DFT results

Within r2SCAN shifted to the HSE06 gap, orthorhombic O9 Po1 Sb3 in No. 63 is found to have a long-wavelength index of refraction of 2.16, an electronic dielectric constant of 4.65, an optical constant n at 589 nm of 2.75, a long-wavelength birefringence of 0.217, a birefringence at 589 nm of 0.552 and a lowest photon energy with direct absorption coefficient α_dir ≥ 1 μm⁻¹ of 1.92 eV. Within r2SCAN shifted to the HSE06 gap, Cs2NaPu3O12 in R-3m is found to have a long-wavelength index of refraction of 2.15, an electronic dielectric constant of 4.60, an optical constant n at 589 nm of 2.32, a long-wavelength birefringence of 0.200, a birefringence at 589 nm of 0.368 and a lowest photon energy with direct absorption coefficient α_dir ≥ 1 μm⁻¹ of 2.87 eV. Bi6WO12 in R-3 was studied in r2SCAN shifted to the HSE06 gap, where its long-wavelength index of refraction equals 2.40, its electronic dielectric constant equals 5.78, its optical constant n at 589 nm equals 2.52, its long-wavelength birefringence equals 0.025, its birefringence at 589 nm equals 0.043 and its Abbe number equals 15. BiAlO3 in Pnma was studied in r2SCAN shifted to the HSE06 gap, where its long-wavelength index of refraction equals 2.40, its electronic dielectric constant equals 5.77, its optical constant n at 589 nm equals 2.50, its long-wavelength birefringence equals 0.027, its birefringence at 589 nm equals 0.036 and its Abbe number equals 19. Within r2SCAN+U shifted to the HSE06 gap, monoclinic Ba1 Co1 O5 Pu1 in No. 15 is found to have a long-wavelength index of refraction of 2.23, an electronic dielectric constant of 4.97, an optical constant n at 589 nm of 2.56, a long-wavelength birefringence of 0.056, a birefringence at 589 nm of 0.354 and a lowest photon energy with direct absorption coefficient α_dir ≥ 1 μm⁻¹ of 2.19 eV. orthorhombic Ce1 S5 Y2 in No. 63 was studied in r2SCAN+rVV10 shifted to the HSE06 gap, where its long-wavelength index of refraction equals 2.42, its electronic dielectric constant equals 5.86, its optical constant n at 589 nm equals 2.93, its long-wavelength birefringence equals 0.198, its birefringence at 589 nm equals 0.394 and its lowest photon energy with direct absorption coefficient α_dir ≥ 1 μm⁻¹ equals 2.06 eV. Within r2SCAN shifted to the HSE06 gap, rock-salt ScN in Fm-3m is found to have a long-wavelength index of refraction of 2.95, an electronic dielectric constant of 8.72, an optical constant n at 589 nm of 3.78, a lowest photon energy with direct absorption coefficient α_dir ≥ 1 μm⁻¹ of 2.01 eV, a calculated absorption onset relative to the band gap of 1.09 eV and a lowest photon energy with direct absorption coefficient α_dir ≥ 10 μm⁻¹ of 2.10 eV. Experiment gives it a refractive index of 2.46. Experiment gives ScN (Fm-3m) an electronic permittivity of 8.3 (film, spectroscopic ellipsometry). Within r2SCAN+rVV10 shifted to the HSE06 gap, triclinic C₁₄H₁₃AgF₆N₅P in No. 2 is found to have a long-wavelength index of refraction of 1.78, an electronic dielectric constant of 3.16, an optical constant n at 589 nm of 1.86, a long-wavelength birefringence of 0.520, a birefringence at 589 nm of 0.654 and an Abbe number of 11. Within r2SCAN shifted to the HSE06 gap, monoclinic Ba2 O17 P6 in No. 14 is found to have a long-wavelength index of refraction of 1.48, an electronic dielectric constant of 2.20, an optical constant n at 589 nm of 1.49, a long-wavelength birefringence of 0.036, a birefringence at 589 nm of 0.037 and an Abbe number of 76. monoclinic Cl4 K1 O1 V1 in No. 5 was studied in r2SCAN+rVV10 shifted to the HSE06 gap, where its long-wavelength index of refraction equals 2.03, its electronic dielectric constant equals 4.11, its optical constant n at 589 nm equals 2.20, its long-wavelength birefringence equals 0.215, its birefringence at 589 nm equals 0.411 and its lowest photon energy with direct absorption coefficient α_dir ≥ 1 μm⁻¹ equals 2.58 eV. orthorhombic La1 N3 W1 in No. 26 was studied in r2SCAN shifted to the HSE06 gap, where its long-wavelength index of refraction equals 3.21, its electronic dielectric constant equals 10.3, its optical constant n at 589 nm equals 3.68, its long-wavelength birefringence equals 0.382, its birefringence at 589 nm equals 0.747 and its lowest photon energy with direct absorption coefficient α_dir ≥ 1 μm⁻¹ equals 1.98 eV. tetragonal K2 Mg1 P2 Yb1 in No. 115 was studied in r2SCAN+rVV10 shifted to the HSE06 gap, where its long-wavelength index of refraction equals 2.49, its electronic dielectric constant equals 6.22, its optical constant n at 589 nm equals 2.78, its long-wavelength birefringence equals 0.144, its birefringence at 589 nm equals 0.165 and its lowest photon energy with direct absorption coefficient α_dir ≥ 1 μm⁻¹ equals 1.63 eV. Within r2SCAN+U shifted to the HSE06 gap, orthorhombic Cr1 Mg1 O4 V1 in No. 74 is found to have a long-wavelength index of refraction of 2.02, an electronic dielectric constant of 4.09, an optical constant n at 589 nm of 2.10, a long-wavelength birefringence of 0.124, a birefringence at 589 nm of 0.213 and an Abbe number of 13. Within r2SCAN+rVV10 shifted to the HSE06 gap, triclinic C₁₂H₁₃CuN₃O₈ in No. 2 is found to have a long-wavelength index of refraction of 1.73, an electronic dielectric constant of 2.98, an optical constant n at 589 nm of 1.76, a long-wavelength birefringence of 0.368, a birefringence at 589 nm of 0.409 and an Abbe number of 27. monoclinic Fr2 S8 U3 in No. 12 was studied in r2SCAN+rVV10 shifted to the HSE06 gap, where its long-wavelength index of refraction equals 2.79, its electronic dielectric constant equals 7.80, its optical constant n at 589 nm equals 2.48, its long-wavelength birefringence equals 1.452, its birefringence at 589 nm equals 0.473 and its lowest photon energy with direct absorption coefficient α_dir ≥ 1 μm⁻¹ equals 0.65 eV. monoclinic Bi2 Ca1 F8 in No. 12 was studied in r2SCAN shifted to the HSE06 gap with spin–orbit coupling, where its long-wavelength index of refraction equals 1.78, its electronic dielectric constant equals 3.15, its optical constant n at 589 nm equals 1.81, its long-wavelength birefringence equals 0.049, its birefringence at 589 nm equals 0.048 and its Abbe number equals 34.